## AgAu2InBi2 (space group P-4m2)
TM results
volume: 24.7 Å³ per atom

## Ba2Ge (space group Pnma)
r²SCAN results
volume: 39.0 Å³ per atom
lab value: volume = 38.42 Å³/atom (diffraction)

## tetragonal CuAlS2 (101) on top of hexagonal BN (0001)
r2SCAN+rVV10 with HSE06 band edges results
valence offset (film less substrate): 0.54 eV
conduction offset (film less substrate): -1.84 eV

## EuRuSn3 (space group Pm-3n)
r²SCAN results
site moments (Ru): -0.16 μB

## Hf4BN3 (space group Pm-3m)
PBEsol + spin-orbit coupling results
phonon energy below which half of the resistivity at 77 K lies: 14 meV

## h-boron nitride, vacancy–Mg defect pair (V_B–Mg_B)
HSE06 results
remark: Mg_B–v_B(0) can rearrange into a lower defect; Mg_B–v_B(0) has rearranged away from the named sites; Mg_B–v_B can rearrange into a lower defect; v_B can rearrange into a lower defect
binding energy (positive if they attract) (between neutral defects): 3.37 eV

## GdGaCl (space group P-3m1)
Boltzmann equation in r2SCAN+rVV10 results
share of the lattice thermal conductivity that is tunnelling between modes at 300 K by the Boltzmann equation in r2SCAN: 1.11 %
mean width of the phonons, as a share of their frequency, at 300 K by the Boltzmann equation in r2SCAN: 0.94 %

## Cr2Co3Ir3 (space group Pm)
r²SCAN results
nearest neighbours (Co–Co): 2.55 Å
nearest neighbours (Co–Ir): 2.56 Å
nearest neighbours (Cr–Ir): 2.58 Å

## Ac3CuGa2O9 (space group P-3m1)
r²SCAN results
energy above hull: 26 meV/atom
cohesive energy: 5.76 eV/atom
density: 9.31 g/cm³
formation energy with spin-orbit coupling: -2.703 eV/atom

## cadmium telluride (space group P6422)
r2SCAN+rVV10 results
formation energy: -0.45 eV per atom
lab value: CdTe (F-43m): formation enthalpy = -92.5 kJ/mol, or -0.479 eV/atom (single crystal, 298 K)

## Ba3Zn4Ge4 (space group Immm)
r²SCAN results
mean Bader basin volume (Ba): 27.4 Å³
mean Bader basin volume (Zn): 19.4 Å³
mean Bader basin volume (Ge): 28.0 Å³

## ordered Mg0.4Cd0.6Se (space group I-4m2), under biaxial strain of +1% in the (001) plane, other dimensions fixed
HSE06 results
calculated band gap: 2.18 eV

## ordered Mg0.5Zn0.5Se (space group I-42d)
HSE06 results
formation energy: -1.13 eV per atom

## V3Pt on ZnS(001)
r²SCAN results
interface energy: 1.21 J/m²

## Zn2OSe (space group I-42d)
Boltzmann equation in r2SCAN results
ratio of the best direction's lattice thermal conductivity to the worst's at 300 K by the Boltzmann equation in r2SCAN: 1.13
lattice thermal conductivity in its worst direction at 300 K by the Boltzmann equation in r2SCAN: 10.84 W/(m K)
mean width of the phonons, as a share of their frequency, in r2SCAN at 300 K: 1.0 %
mean lattice thermal conductivity at 300 K by the Boltzmann equation in r2SCAN: 11.32 W/(m K)

## wurtzite manganese selenide
r²SCAN results
distance to the next valence band of its spin: 0.00 eV